First-principles data

With GGA-PBEsol, we obtain for AlBaGeH [P3m1] (biaxially strained by +1% in the (0001) plane) a lattice parameter a of 4.373 Å, a lattice constant c of 5.062 Å, a mass per unit volume of 4.714 g cm⁻³, an average nearest-neighbor distance ⟨d_NN⟩ of 2.159 Å, a shortest Ge–neighbor distance in the first coordination shell of 2.560 Å and a distance from germanium to the furthest atom in its first coordination sphere of 2.560 Å. When unstrained AlBaGeH (P3m1) is measured, a = 4.345, c = 5.216 Å (300 K, diffraction).
With r²SCAN+U, we obtain for FeK2IO6 [R-3m] a mass per unit volume of 4.61 g cm⁻³ and an energy relative to the most stable decomposition products of 40 meV atom⁻¹.
With r²SCAN+rVV10, we obtain for bismuth oxyiodate (BiO(IO3)) [P2_1/c] a static k value of 28.
With r²SCAN, we obtain for Ir6Sc2C [Fm-3m] a solar absorption efficiency of a flat surface of 45 %, a negative of the ratio of the real to the imaginary part of the permittivity at 633 nm of 0.00, a R at 633 nm of 49 %, a luminous transmittance in daylight (10 nm film) of 16 %, a variation of reflectance R with polarisation at 633 nm of 0 points and an average interband ε_2 from 800 to 2500 nm of 24.0.
Calculations on a sheet of WMo2S3Se3 [Cm] (2 layers) with PBE+D3(BJ) yield a cleavage energy of 0.6 J m⁻².
Calculations on Cu2SiTe2S [Cc] with the Wannier-Mott model (on r²SCAN's masses and permittivity) yield an exciton Bohr radius (Wannier-Mott model) of 48.4 Å and a Wannier–Mott exciton Rydberg energy Ry* of 0.010 eV.
Calculations on Mn23NaO48 [Cmmm] with r²SCAN+U yield a bulk modulus B_0 of 229 GPa.
Calculations on ThNF [R-3m] with r²SCAN+D4 yield a V/N of 16 Å^3/atom.
Calculations on ordered AlP0.5As0.5 [P3m1] (biaxially strained by -2.4% in the (11-20) plane) with GGA-PBEsol yield a hole effective mass m_h* harmonically averaged over directions of 0.347 m₀, a strain energy of 12.17 meV atom⁻¹ and an average of the two in-plane principal stresses (tension taken as positive) of -3.680 GPa.
With r²SCAN+rVV10, we obtain for TlH5P2O8 [C2/c] an E_form of -1.7 eV per atom.
Calculations on antiperovskite Co3MgC with r²SCAN yield a μ_0M (r2SCAN) of 0.00 T.
With PBE+U, we obtain for ordered Si0.5Ge0.5O2 [F-43m] (remark: doubtful) a hole effective mass m_h* harmonically averaged over directions of 1.742 m₀.
With r²SCAN, we obtain for IrCoCeSi2 [I-4m2] an E_form of -0.9 eV per atom.
Calculations on scheelite-type potassium perrhenate with HSE yield a calculated VBM–CBM gap of 5.7 eV.
Calculations on CsTlPb [P1] (no spin) with r²SCAN yield a calculated VBM–CBM gap of 0.3 eV.
Calculations on HgRb2Br4 [P2_1/m] with HSE yield a calculated VBM–CBM gap of 3.4 eV.
With r²SCAN with spin-orbit coupling, we obtain for BiSnRb [P-6m2] an E_inv (r2SCAN, negative for inverted bands) of -0.66 eV.
With DD-r²SCANH with spin-orbit coupling, we obtain for RbTl2AlF6 [Fm-3m] an E_g^dir − E_g (DD-r2SCANH) of 0.00 eV.
Calculations on CuRhMo2 [P4mm] with PET-OMat-S (machine-learned potential) yield a minimum optical phonon frequency ω_min at the Γ point (imaginary modes negative) of -67.23 1/cm.
With GGA-PBE, we obtain for B2 HfRu [Pm-3m] a V/N of 17 Å^3/atom. When it is measured, the volume is 16.77 Å³/atom (diffraction).
With GGA-PBEsol, we obtain for zinc-blende cadmium selenide [F-43m] an E_form of -0.6 eV per atom. Experiment gives CdSe (α, P63mc) a formation enthalpy of -0.7353 eV/atom (298.15 K, from vapour pressure at 813-1013 K, Knudsen effusion).
Calculations on SrAuGe [Imm2] with GGA-PBE yield a V/N of 24 Å^3/atom.
With BLYP, we obtain for neutral V_{In} (site 3 of 3) in ordered In0.375Al0.625Sb [Pm] (32-atom supercell) a calculated largest gap near E_F of 0.552 eV and a calculated energy separation between the highest filled and lowest empty states of 0.000 eV.
With SevenNet-0 (machine-learned potential), we obtain for Ni3Mg2N [R-3m] an elastic constant C44 of 41.09 GPa, a Poisson's ratio (Hill) of 0.335, a v_L (polycrystal) of 6.284 km/s, a polycrystalline transverse sound velocity of 3.131 km/s and a Debye temperature from elastic constants of 464.2 K.